Calculated properties

Crystal & Symmetry & Case & experiment & Theory & Remark & Result \\
\hline
HoPt2Ge2 & P4/nmm & - & - & DFT (PBE) & - & D_calc 12.48 g cm⁻³; energy relative to the most stable decomposition products 24 meV per atom; density of states at the Fermi level 0.60 per eV per atom \\
tetragonal zirconium oxide & - & +3% biaxial (001) strain at constant perpendicular cell length & - & rigid-ion Morse (force field) & doubtful & strain energy Es 44.92 meV per atom; mean in-plane stress (negative in compression) 20.27 GPa \\
LiSiO & P-3m1 & - & - & r2SCAN+rVV10 & - & D_calc 2.23 g cm⁻³; energy relative to the most stable decomposition products 264 meV per atom; E_coh 4.77 eV atom⁻¹; density of states at the Fermi level 0.10 per eV per atom \\
NiRhAl2 & P4/mmm & on the lattice of TiRhAl2 & - & DFT (PBEsol) & - & ρ × λ (directional average) 9.912 10⁻¹⁶ Ω m²; resistivity–mean free path product in the basal plane 13.93 10⁻¹⁶ Ω m²; c-axis resistivity–mean free path product 6.286 10⁻¹⁶ Ω m² \\
AlAsO4 & Cmcm & - & AlAsO4 (trigonal, P3121): density = 3.36 g/cm³ (293 K, X-ray density) & r2SCAN meta-GGA & - & D_calc 4.39 g cm⁻³; energy relative to the most stable decomposition products 34 meV per atom; E_coh 5.11 eV atom⁻¹ \\
Cs2GaSbBr6 & Fm-3m & - & - & HSE06 hybrid DFT & - & calculated E_gap 0.50 eV \\
Ni3PdO4 & Pm-3m & - & - & r2SCAN+U & - & D_calc 7.28 g cm⁻³; energy relative to the most stable decomposition products 167 meV per atom \\
trinickel silicide (Ni3Si) & Pm-3m & - & - & DFT (PBEsol) & - & volume per atom 10.4 Å^3/atom \\
Th2NbVN6 & R3 & - & - & r2SCAN meta-GGA & - & formation energy from the elements -1.52 eV atom⁻¹ \\
Pd5Pb4 (0001) & P-3m1 & - & - & r2SCAN+rVV10 & - & specific surface energy 0.36 J m⁻² \\
tolovkite (IrSbS) & P213 & - & - & r2SCAN with spin-orbit coupling & - & electronic band gap Eg at the r²SCAN+SOC level 1.59 eV \\
hexagonal Na3P & P63/mmc & +1% biaxial strain in the (0001) plane & unstrained Na3P (P63/mmc): volume = 23.32 Å³/atom (165 K, diffraction) & PET-MAD-S 1.6 (machine-learned potential) & - & volume per atom 23.5 Å^3/atom \\